Simulation summary

* tetragonal HfAlN (P4/nmm): r2SCAN formation energy from the elements -1.09 eV per atom
* α-Zn3P2 (P42/nmc): vdW-DF-cx formation energy from the elements -0.16 eV per atom [measured: formation enthalpy -38 kcal/mol (298 K)]
* cubic HfCr2 (Fd-3m): r2SCAN formation energy from the elements 0.09 eV per atom
* CuAlSe2 (R3m): LDA formation energy from the elements -0.48 eV per atom
* trigonal RbCaAcCl6 (P-31c): r²SCAN+rVV10 formation energy from the elements -2.69 eV per atom
* C15 ZrMo2 (Fd-3m): OFR2 formation energy from the elements -0.14 eV per atom [measured: formation enthalpy -17.4 kJ/mol (powder, high-temperature direct synthesis calorimetry)]
* hexagonal Lu2O2Se (P63/mmc): r²SCAN+rVV10 formation energy from the elements -3.41 eV per atom
* tetragonal Sc4Hf2TlIn (P4/mmm), 3 + 3 superlattice: PET-OMat-S (machine-learned potential) formation energy from the elements -0.19 eV per atom